rock-salt RbI (Fm-3m): theory against experiment

Heat capacity at 300 K
- expt.: 53.18 J/(mol K) (heat capacity, 298 K)
- expt.: 53.2 J/(mol K) (heat capacity, 298 K)
- calculated, PBEsol: 52.56 J/(K mol RbI)
- calculated, LDA: 51.58 J/(K mol RbI)
- calculated, r2SCAN: 52.28 J/(K mol RbI)
- calculated, PET-OMAD-S (machine-learned potential): 52.86 J/(K mol RbI)
- calculated, PBE: 53.04 J/(K mol RbI)

Shear modulus
- expt.: 4.99 GPa (rock salt, 295 K, Hill average of measured single-crystal constants, ultrasonic pulse)
- expt.: 5 GPa
- calculated, rVV10: 5.75 GPa
- calculated, r2SCAN+D3: 5.84 GPa
- calculated, LDA: 6.28 GPa
- calculated, BEEF-vdW: 5.23 GPa
- calculated, rev-vdW-DF2: 5.68 GPa
- calculated, PBE0: 5.09 GPa
- calculated, HSE06+D3: 5.87 GPa
- calculated, HSE06: 5.1 GPa
- calculated, AM05: 4.74 GPa
- calculated, r2SCAN: 5.52 GPa
- calculated, RPBE: 4.08 GPa
- calculated, PBEsol: 5.29 GPa
- calculated, revPBE: 4.1 GPa
- calculated, PBE: 4.84 GPa

Lattice constant a
- expt.: 7.325 Å (NaCl structure, x-ray diffraction)
- calculated, optB86b-vdW: 7.305 Å
- calculated, HSE06: 7.449 Å
- calculated, vdW-DF2: 7.475 Å
- calculated, r2SCAN0: 7.385 Å
- calculated, r2SCANh: 7.4 Å
- calculated, PBE0: 7.445 Å
- calculated, PBEsol: 7.299 Å
- calculated, revPBE: 7.712 Å
- calculated, r2SCAN: 7.404 Å
- calculated, RPBE: 7.752 Å
- calculated, PBE+D3: 7.322 Å
- calculated, PBE: 7.49 Å
- calculated, BLYP: 7.66 Å
- calculated, LDA: 7.105 Å

Electron mass
- expt.: 0.365 mₑ (the bare band mass, the polaron's being 0.72)
- expt.: 0.72 m_e (polaron mass, cyclotron resonance)
- calculated, GLLB-SC: 0.381 m_e
- calculated, r2SCAN+rVV10: 0.35 m_e
- calculated, r2SCAN: 0.348 m_e
- calculated, PBEsol: 0.326 m_e
- calculated, AM05: 0.353 m_e
- calculated, rev-vdW-DF2: 0.313 m_e
- calculated, PBE: 0.342 m_e
- calculated, rSCAN: 0.344 m_e
- calculated, RPBE: 0.386 m_e
- calculated, PBE+D3(BJ): 0.335 m_e
- calculated, LDA: 0.3 m_e
- calculated, PBE+SOC: 0.338 m_e

Transverse speed of sound
- expt.: 1.2 km/s (at 298 K)
- expt.: 1.179 km/s (NaCl structure, polycrystal, derived from elastic constants and density, VRH average)
- expt.: 1.198 km/s (298 K)
- expt.: 1.16 km/s (B1, polycrystal)
- calculated, revTPSS: 1.19 km/s
- calculated, r2SCAN+rVV10: 1.28 km/s
- calculated, rVV10: 1.26 km/s
- calculated, PET-OMAD-S (machine-learned potential): 1.169 km/s
- calculated, RPBE: 1.16 km/s
- calculated, rev-vdW-DF2: 1.26 km/s
- calculated, vdW-DF-cx: 1.21 km/s
- calculated, PBEsol: 1.206 km/s
- calculated, LDA: 1.263 km/s
- calculated, PBE+D3: 1.21 km/s
- calculated, r2SCAN: 1.26 km/s
- calculated, optB86b-vdW: 1.25 km/s
- calculated, r2SCAN+D4: 1.27 km/s
- calculated, PBE: 1.2 km/s

Entropy at 300 K
- expt.: 118.4 J/(mol K) (standard entropy, 298 K)
- calculated, PET-OMAD-S (machine-learned potential): 120.5 J/(K mol RbI)
- calculated, r2SCAN: 117.1 J/(K mol RbI)
- calculated, LDA: 113 J/(K mol RbI)
- calculated, PBE: 121.8 J/(K mol RbI)
- calculated, PBEsol: 118.2 J/(K mol RbI)